formula	space group	case	observed	theory	remark	result
Co2Li6O7	P-1	-	-	r2SCAN+U	-	TN 20 K; TMF 43 K; Weiss constant θ -0.94 K; magnon energy bandwidth 32 meV; spin-wave velocity vsw (maximum) 7.8 km/s; slowest magnon speed 2.3 km/s
Ni15Sn4Zn	P4/mmm	-	-	r2SCAN	-	Sn 5p orbital occupancy per atom 3.0; occupied Sn 5p band center relative to the Fermi level -4.54 eV
ordered Hg0.2Cd0.8S	R3m	temperature: 300, mass of: Hg, mass: 65.4	-	Boltzmann equation in r2SCAN, with Hg's mass set to 65.4	-	κl,avg (300 K, BTE, r2SCAN, mass of one element modified) 4.14 W/m·K; maximum directional κL at 300 K from the r2SCAN phonon Boltzmann transport equation with one element's mass modified 4.45 W/m·K; smallest principal component of the lattice thermal conductivity tensor at 300 K from the Boltzmann transport equation with r²SCAN and a modified mass for one element 3.51 W/m·K; ratio of maximum to minimum directional lattice thermal conductivity at 300 K from the Boltzmann transport equation with r2SCAN and an altered atomic mass for one element 1.27; isotopically pure average lattice thermal conductivity at 300 K (r2SCAN, BTE, one element's mass changed) 4.22 W/m·K; average frequency-normalised phonon broadening at 300 K from Boltzmann transport in r2SCAN with a modified mass for one element 2.43 %
α-Bi2O5Se	-	O(1s) photoemission peak, reference: IrO2, in space group 136	-	r2SCAN	-	electron binding energy with the valence band edge Ev taken as zero 528.53 eV; core-level shift -1.47 eV; initial-state contribution to the core-level shift -2.64 eV; final-state screening contribution to the chemical shift 1.17 eV
Co3FeLa4O12	P-1	-	-	r2SCAN+U	-	Co–O nearest-neighbor distance 1.91 Å; Fe–O nearest-neighbor distance 1.97 Å; La–O nearest-neighbor distance 2.39 Å
CaPd2Pt	P4/mmm	-	-	HSE06	-	lowest zone-center optical phonon frequency (negative if imaginary) 115.2 cm^-1
Mg2PN3	Cmc21	-	-	HSE06	-	computed min. direct gap 5.78 eV
In2Rh2Y	P2_1/m	-	-	r2SCAN	-	computed band gap 0.00 eV
paramelaconite (Cu4O3)	-	-	a = 5.837, c = 9.932 Å	HSE06+D3	-	cell parameter a 5.751 Å; lattice parameter c 9.841 Å
HfTaMo4	Cmmm	on the lattice of TiTaMo4	-	LDA	-	N(E) within ~0.2 eV of EF 0.502 states/eV per atom
Ca2AgGaF8	Cmmm	-	-	r2SCAN	-	hole effective mass along a 1.8 mₑ; m*h,∥c 5.7 mₑ
O2ScSeY	P2_1/m	Mg substitutional on Sc (Mg_Sc)	-	r2SCAN with HSE06 band edges	further charges may be stable	number of singly occupied orbitals in the 0 charge state 1; number of singly occupied orbitals in the -1 charge state 0.00
HfMnRhGe	F-43m	-	-	MS2	-	E_form -0.63 eV/atom
Hf2KN3	P6_3/mmc	-	-	HSE06	-	computed band gap 2.77 eV
Fm-3m SrF2(111) on I41/a HfGeO4(001)	-	-	-	r2SCAN+rVV10 with HSE06 band edges	-	valence-band edge of SrF2 above that of HfGeO4 -2.14 eV; conduction-band edge of SrF2 above that of HfGeO4 0.687 eV
Be6Rh5Zn	Immm	-	-	r2SCAN	-	mean atoms-in-molecules (AIM) charge on Rh -1.88 e; mean atoms-in-molecules (AIM) charge on Be 1.55 e; mean atoms-in-molecules (AIM) charge on Zn 0.07 e
double perovskite Ba2CaO6Te	-	F substitutional on O (F_O)	-	r2SCAN with HSE06 band edges	-	zero-phonon transition energy for hole capture by the q = -1 defect 3.59 eV; dFC (hole capture, initial charge state -1) 1.45 eV; average phonon energy for hole capture in charge state -1 57 meV; lower bound to the Huang-Rhys S factor for hole capture at a centre in charge state -1 25.4; ΔEb (classical, nonradiative hole capture, q = -1) 0.79 eV; vertical emission energy for radiative hole capture by the -1 state 2.14 eV
Al7La3Pd4	C2/m	-	-	r2SCAN	-	single-crystal elastic constant C11 151 GPa; single-crystal elastic constant C12 69.0 GPa; single-crystal elastic constant C13 58.1 GPa; single-crystal elastic constant C22 156 GPa; single-crystal elastic constant C23 77.9 GPa; single-crystal elastic constant C33 136 GPa
film of body-centered cubic Mo (111) on trigonal MgAl2C2 (0001)	-	-	-	r2SCAN+rVV10	-	closest atomic contact across the interface 2.14 Å; interfacial dipole 0.96 eV
AgGaTe2	I-42d	-	-	an optimally tuned hybrid (PBE-based, with a spin-orbit correction)	-	min. direct gap minus Eg (optimally tuned hybrid DFT) 0.00 eV
Br2Cl2CrCs2	Cmce	-	-	r2SCAN+U+rVV10	-	principal EFG component Vzz at the Cl site 10.4 ×10²¹ V/m²; Cl quadrupolar asymmetry parameter ηQ 0.19; size of the Cl NMR quadrupolar coupling CQ 20.5 MHz; position of the highest-frequency peak in the chlorine NQR spectrum 10.3 MHz
Y2HfRh5B2	P4/mbm	-	-	r2SCAN	-	N(EF) including spin-orbit coupling 0.23 per eV per atom; E_coh (SOC) 6.17 eV/atom
Ge2Pt2Sn	C2/m	-	-	r2SCAN	-	bulk modulus 124 GPa
Y2ZnSi2	C2/m	-	-	r2SCAN	-	principal EFG component Vzz at the Zn site 1.50 ×10²¹ V/m²; Zn quadrupolar asymmetry parameter ηQ 0.18; size of the Zn NMR quadrupolar coupling CQ 4.43 MHz; position of the highest-frequency peak in the zinc NQR spectrum 1.32 MHz
Ag2Ba2F2SeTe	P4mm	biaxially strained by +1.5% in the (100) plane	-	DD-RSH-CAM	-	computed band gap 2.71 eV
AlLaScZn	F-43m	-	-	r2SCAN	-	ε″ (interband, 3 eV) 16; ε″ (interband, 5 eV) 4.4
O21P6ScTa2	P2_1/c	-	-	r2SCAN	-	N(EF) including spin-orbit coupling 0.14 per eV per atom; E_coh (SOC) 5.96 eV/atom
westerveldite (iron monoarsenide)	-	-	-	r2SCAN	-	iron 3d density of states at the Fermi energy per eV per iron atom 0.12; arsenic 4s density of states at the Fermi energy per eV per arsenic atom 0.001; arsenic 4p density of states at the Fermi energy per eV per arsenic atom 0.022
InMg3Ni2Rh2	Fmmm	-	-	LDA	-	volume 14.0 Å³/atom
scandium sulphate	R-3c	positive charge carriers (holes)	-	HSE06 with spin–orbit coupling	-	thermoelectric power (TEP) at 600 K with doping of 1e+18 per cubic centimetre 741 uV/K; thermoelectric power (TEP) at 600 K with doping of 1e+19 per cubic centimetre 542 uV/K; thermoelectric power (TEP) at 600 K with doping of 1e+20 per cubic centimetre 346 uV/K; thermoelectric power (TEP) at 600 K with doping of 1e+21 per cubic centimetre 166 uV/K
Sr2MgCu2	P4/mbm	-	-	r2SCAN	-	size of the Mg NMR quadrupolar coupling CQ 2.62 MHz; position of the highest-frequency peak in the magnesium NQR spectrum 0.785 MHz; principal EFG component Vzz at the Cu site 3.32 ×10²¹ V/m²; Cu quadrupolar asymmetry parameter ηQ 0.19; size of the Cu NMR quadrupolar coupling CQ 17.7 MHz; position of the highest-frequency peak in the copper NQR spectrum 8.88 MHz
P63/mmc ZrNi3(10-10) on Fm-3m CaO(100)	-	-	-	r2SCAN+rVV10 with HSE06 band edges	this method failed a lab check: a barrier's change between two metals on one substrate	φBn 1.67 eV; φBp 3.64 eV